{"compound": "FeNbMoO6", "space_group": "P42nm", "method": "r2SCAN+U and HSE06", "optical permittivity ε_opt": 6.35, "real part of the refractive index": 2.52, "birefringence": 0.003, "sub-gap reflectivity R": 0.187, "electronic dipole polarizability [Å³ per formula unit]": 15.7, "maximum polar-mode LO frequency ωLO [cm-1]": 829}
{"compound": "Ba4HfO6", "space_group": "R-3c", "method": "HSE06", "optical permittivity ε_opt": 3.79, "real part of the refractive index": 1.95, "birefringence": 0.047, "sub-gap reflectivity R": 0.103, "electronic dipole polarizability [Å³ per formula unit]": 23.1}
{"compound": "K2CuBr3", "space_group": "Pnma, No. 62", "method": "r2SCAN and r2SCAN+rVV10", "optical permittivity ε_opt": 3.11, "lattice contribution to the static dielectric constant": 2.47, "real part of the refractive index": 1.76, "birefringence": 0.069, "sub-gap reflectivity R": 0.076, "electronic dipole polarizability [Å³ per formula unit]": 17.1}
{"compound": "YCuSe2", "space_group": "C2/m, No. 12", "method": "r2SCAN", "optical permittivity ε_opt": 8.20, "lattice contribution to the static dielectric constant": 6.11, "real part of the refractive index": 2.86, "birefringence": 0.098, "sub-gap reflectivity R": 0.233, "electronic dipole polarizability [Å³ per formula unit]": 15.6}
{"compound": "BaIn2O4", "space_group": "Pnma, No. 62", "method": "r2SCAN", "optical permittivity ε_opt": 4.43, "lattice contribution to the static dielectric constant": 9.63, "real part of the refractive index": 2.11, "birefringence": 0.053, "sub-gap reflectivity R": 0.127, "electronic dipole polarizability [Å³ per formula unit]": 12.7}
{"compound": "SnGe3S4", "space_group": "Pm, No. 6", "method": "r2SCAN and r2SCAN+rVV10", "optical permittivity ε_opt": 11.3, "lattice contribution to the static dielectric constant": 10.0, "real part of the refractive index": 3.36, "birefringence": 0.177, "sub-gap reflectivity R": 0.293, "electronic dipole polarizability [Å³ per formula unit]": 32.4}
{"compound": "SrMg3SnN4", "space_group": "Cm, No. 8", "method": "r2SCAN", "optical permittivity ε_opt": 5.68, "lattice contribution to the static dielectric constant": 12.3, "real part of the refractive index": 2.38, "birefringence": 0.021, "sub-gap reflectivity R": 0.167, "electronic dipole polarizability [Å³ per formula unit]": 18.5}
{"compound": "Sr5TeSe4", "space_group": "I4/m, No. 87", "method": "HSE06", "optical permittivity ε_opt": 4.81, "real part of the refractive index": 2.19, "birefringence": 0.005, "sub-gap reflectivity R": 0.140, "electronic dipole polarizability [Å³ per formula unit]": 42.4}
{"compound": "LaCrO4", "space_group": "I41/amd, No. 141", "method": "HSE06", "optical permittivity ε_opt": 3.91, "real part of the refractive index": 1.98, "birefringence": 0.194, "sub-gap reflectivity R": 0.108, "electronic dipole polarizability [Å³ per formula unit]": 10.6}
{"compound": "SrSnS2", "space_group": "Cm, No. 8", "method": "r2SCAN and r2SCAN+rVV10", "remark": "has imaginary modes", "optical permittivity ε_opt": 9.87, "real part of the refractive index": 3.14, "birefringence": 0.667, "sub-gap reflectivity R": 0.267, "electronic dipole polarizability [Å³ per formula unit]": 18.7, "maximum polar-mode LO frequency ωLO [cm-1]": 286}
{"compound": "Cu3VSeS3", "space_group": "R3m, No. 160", "method": "HSE06", "optical permittivity ε_opt": 6.18, "real part of the refractive index": 2.49, "birefringence": 0.028, "sub-gap reflectivity R": 0.182, "electronic dipole polarizability [Å³ per formula unit]": 24.2}
{"compound": "3R-Lu2CCl2", "method": "HSE06", "optical permittivity ε_opt": 5.79, "real part of the refractive index": 2.41, "birefringence": 0.619, "sub-gap reflectivity R": 0.170, "electronic dipole polarizability [Å³ per formula unit]": 14.7}
{"compound": "Sr5NbN5", "space_group": "Pbcm, No. 57", "method": "r2SCAN", "optical permittivity ε_opt": 5.53, "lattice contribution to the static dielectric constant": 11.2, "real part of the refractive index": 2.35, "birefringence": 0.037, "sub-gap reflectivity R": 0.163, "electronic dipole polarizability [Å³ per formula unit]": 30.2}
{"compound": "Tl2GeS3", "space_group": "P-1, No. 2", "method": "r2SCAN and r2SCAN+rVV10", "optical permittivity ε_opt": 6.85, "lattice contribution to the static dielectric constant": 13.4, "real part of the refractive index": 2.62, "birefringence": 0.260, "sub-gap reflectivity R": 0.200, "electronic dipole polarizability [Å³ per formula unit]": 25.0}
{"compound": "Ba3Sr4O7", "space_group": "Immm, No. 71", "method": "HSE06", "optical permittivity ε_opt": 3.51, "real part of the refractive index": 1.87, "birefringence": 0.007, "sub-gap reflectivity R": 0.092, "electronic dipole polarizability [Å³ per formula unit]": 28.9}
{"compound": "Ba2Cr2Ti4O13", "space_group": "C2/m, No. 12", "method": "r2SCAN+U and HSE06", "optical permittivity ε_opt": 4.52, "lattice contribution to the static dielectric constant": 17.5, "real part of the refractive index": 2.13, "birefringence": 0.168, "sub-gap reflectivity R": 0.130, "electronic dipole polarizability [Å³ per formula unit]": 34.1}
{"compound": "Ba2Ca2BiSbS", "space_group": "I4mm, No. 107", "method": "HSE06", "optical permittivity ε_opt": 8.58, "real part of the refractive index": 2.93, "birefringence": 0.183, "sub-gap reflectivity R": 0.241, "electronic dipole polarizability [Å³ per formula unit]": 42.4}
{"compound": "Rb2MnP2S6", "space_group": "P21/c", "method": "HSE06", "optical permittivity ε_opt": 3.96, "real part of the refractive index": 1.99, "birefringence": 0.238, "sub-gap reflectivity R": 0.110, "electronic dipole polarizability [Å³ per formula unit]": 32.9}
{"compound": "CaFe3Si4O12", "space_group": "C2, No. 5", "method": "r2SCAN+U and HSE06", "remark": "has imaginary modes", "optical permittivity ε_opt": 3.09, "real part of the refractive index": 1.76, "birefringence": 0.036, "sub-gap reflectivity R": 0.075, "electronic dipole polarizability [Å³ per formula unit]": 21.9, "maximum polar-mode LO frequency ωLO [cm-1]": 1110}
{"compound": "K3NbSe4", "space_group": "Pnma", "method": "HSE06", "optical permittivity ε_opt": 4.12, "real part of the refractive index": 2.03, "birefringence": 0.056, "sub-gap reflectivity R": 0.116, "electronic dipole polarizability [Å³ per formula unit]": 31.0}
{"compound": "petedunnite (CaZnSi2O6)", "space_group": "C2/c", "method": "r2SCAN", "optical permittivity ε_opt": 3.06, "lowest Γ-point optical vibrational wavenumber [cm-1]": 107, "max. Gamma-point phonon frequency (incl. LO/TO splitting) [cm-1]": 1124}
{"compound": "RbAgO", "space_group": "I4/mmm", "method": "HSE06", "optical permittivity ε_opt": 3.28, "real part of the refractive index": 1.81, "birefringence": 0.178, "sub-gap reflectivity R": 0.083, "electronic dipole polarizability [Å³ per formula unit]": 7.54}
{"compound": "Sr4GeP4", "space_group": "P-43n", "method": "HSE06", "optical permittivity ε_opt": 7.18, "real part of the refractive index": 2.68, "birefringence": 0.000, "sub-gap reflectivity R": 0.208, "electronic dipole polarizability [Å³ per formula unit]": 39.1}
{"compound": "SiP2O7", "space_group": "P63/m, No. 176", "method": "HSE06", "optical permittivity ε_opt": 2.47, "real part of the refractive index": 1.57, "birefringence": 0.001, "sub-gap reflectivity R": 0.050, "electronic dipole polarizability [Å³ per formula unit]": 9.12}
{"compound": "BaSnTeO6", "space_group": "P312, No. 149", "method": "r2SCAN", "optical permittivity ε_opt": 3.23, "lattice contribution to the static dielectric constant": 6.11, "real part of the refractive index": 1.80, "birefringence": 0.127, "sub-gap reflectivity R": 0.081, "electronic dipole polarizability [Å³ per formula unit]": 14.6}
{"compound": "SrAgScS3", "space_group": "P21/m, No. 11", "method": "r2SCAN", "optical permittivity ε_opt": 6.38, "lattice contribution to the static dielectric constant": 11.3, "real part of the refractive index": 2.53, "birefringence": 0.230, "sub-gap reflectivity R": 0.187, "electronic dipole polarizability [Å³ per formula unit]": 20.1}
{"compound": "perovskite TbMnO3", "method": "PBE+D3", "optical permittivity ε_opt": 8.75, "observed": "electronic permittivity = 5.4 (orthorhombic perovskite, single crystal, along c, fit to infrared reflectivity)"}
{"compound": "RbFe(SeO3)(SeO4)", "space_group": "R-3m", "method": "r2SCAN+U and HSE06", "remark": "has imaginary modes", "optical permittivity ε_opt": 3.10, "real part of the refractive index": 1.76, "birefringence": 0.234, "sub-gap reflectivity R": 0.076, "electronic dipole polarizability [Å³ per formula unit]": 17.2, "maximum polar-mode LO frequency ωLO [cm-1]": 974}
{"compound": "SiTe", "space_group": "Cmc21, No. 36", "method": "HSE06", "optical permittivity ε_opt": 9.69, "real part of the refractive index": 3.11, "birefringence": 0.466, "sub-gap reflectivity R": 0.264, "electronic dipole polarizability [Å³ per formula unit]": 10.2}
{"compound": "paratellurite (TeO2)", "method": "r2SCANh", "optical permittivity ε_opt": 4.71, "observed": "electronic permittivity = 5.38 (alpha, tetragonal paratellurite, single crystal, along c, 300 K, FT-IR reflectance)"}
{"compound": "Bi2Ga2Al2O9", "space_group": "Pbam, No. 55", "method": "r2SCAN", "remark": "has imaginary modes", "optical permittivity ε_opt": 4.16, "real part of the refractive index": 2.04, "birefringence": 0.072, "sub-gap reflectivity R": 0.117, "electronic dipole polarizability [Å³ per formula unit]": 22.7, "maximum polar-mode LO frequency ωLO [cm-1]": 881}
{"compound": "SrP2O6", "space_group": "P21/c, No. 14", "method": "HSE06", "optical permittivity ε_opt": 2.40, "real part of the refractive index": 1.55, "birefringence": 0.012, "sub-gap reflectivity R": 0.046, "electronic dipole polarizability [Å³ per formula unit]": 9.72, "observed": "SrP2O6 (amorphous): refractive index = 1.5614 (at 546 nm, metaphosphate glass)"}